{"compound": "AgInTe2", "space_group": "P-4m2", "measured": "AgInTe2 (I-42d): bulk modulus 34.01 GPa (powder)", "method": "r²SCAN", "B0 [GPa]": 42}